DFT results

Compound; Symmetry; System; Functional; Result; lab value
CuCo4GaS8; F-43m; -; DFT-r2SCAN; "dimensionless Fröhlich coupling strength for electrons 0.063; stabilisation energy of the electron polaron 2.2 meV; effective mass of the electron polaron 0.94 mₑ; hole Fröhlich parameter α_h 0.157; polaron binding energy for holes 5.5 meV"; -
GaAl2N3; Imm2; at 10 GPa; DFT-PBEsol; "softest optical mode frequency at q = 0 (negative if unstable) 210.0 cm^-1; mean clamped-ion dielectric constant 4.893; isotropically averaged refractive index n(λ → ∞) 2.212"; GaAl2N3 (alloy, P63mc): refractive index = 2.211 (film, along c, prism coupling at 632.8 nm)